| compound | space group | system | measured | method | remark | result |
|---|---|---|---|---|---|---|
| Co4 Mn1 Si2 Ti1 | P4/nmm | - | - | AM05 | doubtful: it includes the strain energy of another functional's geometry | formation energy -0.62 eV/atom |
| Fe$_{3}$(SO$_{4}$)$_{4}$·2H$_{2}$O | P2$_{1}$/c | - | - | r2SCAN+U | - | electron DOS mass m$_{de}$ 28 m₀; effective conduction band density of states (300 K) 3.7e+21 per cm³; ΔE to next CB (same spin) 0.00 eV; valence-band density-of-states effective mass 22 m₀; hole effective density of states (Nv) at 300 K 2.6e+21 per cm³; energy separation to the next valence band of the same spin 0.00 eV |
| LiTl3Mo2O8 | P63mc | - | - | DFT-r2SCAN | - | ab-plane effective electron mass 5.1 m₀; electron effective mass along [001] 4.8 m₀ |
| Ag3VO4 | C2/c | electrons | - | HSE06+SOC | - | 900 K Seebeck coefficient when doped to 1e+18 carriers per cubic centimeter -699 μV/K; 900 K Seebeck coefficient when doped to 1e+19 carriers per cubic centimeter -501 μV/K; 900 K Seebeck coefficient when doped to 1e+20 carriers per cubic centimeter -303 μV/K; 900 K Seebeck coefficient when doped to 1e+21 carriers per cubic centimeter -112 μV/K |
| Er1 K1 O2 | R-3m | free carriers (electrons) | - | r2SCAN+SOC | - | 900 K Seebeck coefficient when doped to 1e+18 carriers per cubic centimeter -691 μV/K; 900 K Seebeck coefficient when doped to 1e+19 carriers per cubic centimeter -493 μV/K; 900 K Seebeck coefficient when doped to 1e+20 carriers per cubic centimeter -298 μV/K; 900 K Seebeck coefficient when doped to 1e+21 carriers per cubic centimeter -127 μV/K |
| Se2 Zr1 | P6$_{3}$mc | isolated sheet, number of layers: 1 | Se2 Zr1 (P-3m1): surface electron affinity 5.02 eV ((001) face, photoemission threshold minus known band gap) | DFT (LDA) | - | surface electron affinity (EA) 5.39 eV |
| BaMgCu2Si2 | P-3m1 | - | - | DFT-r2SCAN | - | main component V$_{zz}$ of the EFG tensor at Si 2.47 ×10²¹ V/m²; asymmetry parameter η of the Si EFG tensor 0.00 |
| Mn2 P2 Sr1 | I4/mmm | calculated at 600 K | - | DFT-r2SCAN | - | frequency below which phonons contribute 50% of κ$_{L}$ 68 cm^-1; frequency below which phonons contribute 90% of κ$_{L}$ 163 cm^-1 |